First-principles data

When CaMg3Cd2Bi4 [C2/m] is calculated with r²SCAN+rVV10, the density ρ is 6.74 g/cm³ and the cohesive energy per atom is 2.41 eV atom⁻¹. We ran DFT-r2SCAN on Zr3GeAs2 [Immm] and found that its mean interband ε″ (800–2500 nm) is 11. We ran HSE06+SOC on CB electrons in CaAgBi [P63mc] and found that its Seebeck coefficient at 900 K and a carrier concentration of 1e+18 cm⁻³ is -71 uV/K, its Seebeck coefficient at 900 K and a carrier concentration of 1e+19 cm⁻³ is -76 uV/K, its Seebeck coefficient at 900 K and a carrier concentration of 1e+20 cm⁻³ is -113 uV/K and its Seebeck coefficient at 900 K and a carrier concentration of 1e+21 cm⁻³ is -119 uV/K. We ran DFT-r2SCAN on GaTi3N4 [I4/mmm] and found that its density ρ is 5.87 g/cm³, its energy relative to competing phases is 215 meV/atom, its cohesive energy per atom is 5.91 eV atom⁻¹ and its density of states at the Fermi level is 0.28 per eV per atom. When elpasolite Cs2KAlF6 is calculated with DFT-r2SCAN, the energy above the convex hull is 0.0 meV/atom, the cohesive energy per atom is 4.57 eV atom⁻¹ and the density ρ is 4.25 g/cm³. When CdHgSe2 [P-4m2] is calculated with OFR2, the mean atomic volume is 28.7 A^3/atom. When R-3m LaSb5O12(10-14) on F-43m NbFeSb(110) is calculated with r²SCAN+rVV10, the work of separation (WoS) is 2.45 J/m2, the shortest nearest-neighbor distance across the interface is 1.89 Å and the interface dipole potential step ΔV is 0.16 eV. When Bi2MgSnO6 [R3] is calculated with r²SCAN+rVV10, the mean atomic volume is 13.1 A^3/atom. When Ir5Al [Cmmm] is calculated with DFT-r2SCAN, the D(EF) with spin-orbit interaction is 0.75 per eV per atom and the cohesion energy calculated with SO coupling is 6.19 eV atom⁻¹. We ran r²SCAN+rVV10 with HSE06 band edges on a Cd-site vacancy in CdZnSe2 [I-42d] (remark: further charges may be stable) and found that its 0–0 transition energy for electron capture starting from charge state -1 is 0.98 eV, its relaxation energy E_rel (electron capture, initial charge -1) is 0.41 eV, its mean phonon energy ħω for electron capture at q = -1 is 16 meV, its Huang–Rhys factor (lower bound) for electron capture in the -1 charge state is 26.3, its classical CC-diagram barrier to nonradiative electron trapping by a defect of charge -1 is 0.20 eV and its emission maximum assuming radiative electron capture by a center of charge -1 is 0.57 eV. We ran DFT-HSE06 on Cs2NaLiTe2 [Ibam] and found that its calculated Eg^dir is 3.11 eV, its calculated SOC-corrected band gap is 2.74 eV and its calculated minimum direct band gap with spin-orbit coupling is 2.85 eV. When Zr5AgSn3 [P63/mcm] is calculated with r²SCAN+SOC, the mean density of states in a window of roughly ±0.4 eV centred on EF is 0.681 states/eV per atom. We ran DFT-r2SCAN on NiPd [R-3m] and found that its unscreened Drude plasma energy is 6.38 eV, its unscreened plasma energy (minimum over polarisation directions) is 5.55 eV, its −ε1/ε2 at 633 nm is 0.72, its αs (opaque sample) is 29 %, its VLT (10 nm film) is 20 % and its width of the energy range where the principal components of Re ε differ in sign is 0.00 eV. We ran HSE06+SOC on holes in the valence band of rock-salt ScN [Fm-3m] and found that its Seebeck coefficient at room temperature and a carrier concentration of 1e+18 cm⁻³ is 484 uV/K, its Seebeck coefficient at room temperature and a carrier concentration of 1e+19 cm⁻³ is 290 uV/K, its Seebeck coefficient at room temperature and a carrier concentration of 1e+20 cm⁻³ is 123 uV/K and its Seebeck coefficient at room temperature and a carrier concentration of 1e+21 cm⁻³ is 31 uV/K. We ran DFT-r2SCAN on Y4RhCu2Zn [R-3m] and found that its absorption cross section per particle volume (C_abs/V) for a small sphere immersed in water, 400 to 700 nm is 23 μm²/μm³ and its absorption cross section per particle volume (C_abs/V) for a small sphere immersed in water, 700 to 1350 nm is 8.3 μm²/μm³. We ran DFT-r2SCAN on Sr2Pd3O8 [R-3m] (at 600 K) and found that its wavenumber below which modes carry 50% of the heat in a polycrystal with 100 nm grains is 92 cm-1 and its wavenumber below which modes carry 90% of the heat in a polycrystal with 100 nm grains is 275 cm-1. When AgMo3O4(PO4)3 [P-1] is calculated with r²SCAN+U, the P–O nearest-neighbor distance is 1.52 Å, the Mo–O nearest-neighbor distance is 1.67 Å and the Ag–O nearest-neighbor distance is 2.42 Å. We ran HSE06+SOC on the In0.9375Ga0.0625As–In0.8125Ga0.1875As heterointerface, strained to InAs (001) and found that its CBO (In0.8125Ga0.1875As relative to In0.9375Ga0.0625As) is 0.027 eV, its VBO (In0.9375Ga0.0625As relative to In0.8125Ga0.1875As) is -0.042 eV, its calculated energy gap of In0.9375Ga0.0625As is 0.277 eV and its calculated energy gap of In0.8125Ga0.1875As is 0.262 eV. We ran DFT-r2SCAN on CsRb2InBrCl3 [Pm] and found that its mean atomic volume is 38.4 A^3/atom. We ran DFT-r2SCAN on the (110) surface of GdB12 [Fm-3m] (ending in 5 B over 5 B and, on the other side, ending in GdB2 over 5 B) and found that its mean specific surface energy is 2.93 J/m2 and its tensile surface stress averaged over both faces and all in-plane directions is 1.9 N/m. We ran r²SCAN+U on Cs2UI2Br4 [I4/mmm] and found that its formation energy from the elements is -1.77 eV atom⁻¹. When Ta4CrMn [P4/mmm] is calculated with DFT-r2SCAN, the unscreened Drude plasma energy is 5.53 eV, the unscreened plasma energy (minimum over polarisation directions) is 4.16 eV, the energy of the lowest plasmon mode is 22.11 eV, the αs (opaque sample) is 40 %, the VLT (10 nm film) is 13 % and the width of the energy range where the principal components of Re ε differ in sign is 0.00 eV. When a Mg-site vacancy in Mg2ZnSeS2 [Cmc21] is calculated with r²SCAN with HSE06 band edges, the 0–0 transition energy for electron capture starting from charge state -1 is 1.83 eV, the relaxation energy E_rel (electron capture, initial charge -1) is 0.51 eV, the mean phonon energy ħω for electron capture at q = -1 is 28 meV, the Huang–Rhys factor (lower bound) for electron capture in the -1 charge state is 18.4, the classical CC-diagram barrier to nonradiative electron trapping by a defect of charge -1 is 0.85 eV and the emission maximum assuming radiative electron capture by a center of charge -1 is 1.32 eV. We ran DFT-r2SCAN on ThPaN3 [Pnma] and found that its average Bader volume of Th is 19.2 Å³, its average Bader volume of Pa is 16.1 Å³ and its average Bader volume of N is 14.5 Å³. We ran r²SCAN+rVV10 on CuB2C8N8 [C2/m] and found that its copper electric field gradient (Vzz) is -18.9 ×10²¹ V/m², its asymmetry parameter η of the Cu EFG tensor is 0.02, its size of the Cu NMR quadrupolar coupling CQ is 100 MHz, its highest pure quadrupole resonance frequency of copper is 50.2 MHz, its boron electric field gradient (Vzz) is -0.21 ×10²¹ V/m² and its asymmetry parameter η of the B EFG tensor is 0.96. Experiment gives unstrained Si (Ia-3) a volume of 18.26 Å³/atom (diffraction). We ran PET-OMat-S (machine-learned potential) on BC8 Si (-1% biaxial strain in the (001) plane) and found that its mean atomic volume is 18.2 A^3/atom. When TaWCoNiB2 [Pmn21] is calculated with DFT-r2SCAN, the shear modulus of elasticity is 198 GPa and the modulus of elasticity is 492 GPa. We ran r²SCAN+DMFT at 600 K with a fixed double counting, paramagnetic on NdCo2Ga5 [Immm] (remark: 4f levels left out; 4f moments left out) and found that its paramagnetic DMFT band gap is 0.0 eV, its effective mass enhancement from dynamical mean-field theory is 1.23, its largest single-axis instantaneous local moment from dynamical mean-field theory is 1.36 Bohr magnetons and its maximum single-axis long-lived local moment of the paramagnetic phase from DMFT is 0.11 Bohr magnetons. When Ca3Zn2Ge2 [C2/m] is calculated with DFT-r2SCAN, the bulk modulus B is 47 GPa. When P-3m1 MgI2(0001) on I-43d Sc4C3(110) is calculated with r²SCAN+rVV10 with HSE06 band edges, the VBO (MgI2 relative to Sc4C3) is -4.21 eV and the CBO (MgI2 relative to Sc4C3) is -1.04 eV. When Ba2CaCoCr2F14 [C2/c] is calculated with r²SCAN+U (remark: without scattering by spins), the a-axis lattice thermal conductivity κ_lat at room temperature (r2SCAN+U, phonon BTE) is 1.08 W/(m K), the lattice thermal conductivity along the b axis at room temperature (BTE, r2SCAN+U) is 1.52 W/(m K), the κL along c at room temperature (r2SCAN+U, phonon BTE) is 1.25 W/(m K), the maximum directional κL at room temperature from the r2SCAN+U phonon Boltzmann transport equation is 1.52 W/(m K) and the κl,avg (300 K, isotopically pure, BTE, r²SCAN+U) is 1.28 W/(m K). When V3IrPt2 [Imma] is calculated with DFT-r2SCAN, the D(EF) with spin-orbit interaction is 0.61 per eV per atom and the cohesion energy calculated with SO coupling is 5.72 eV atom⁻¹.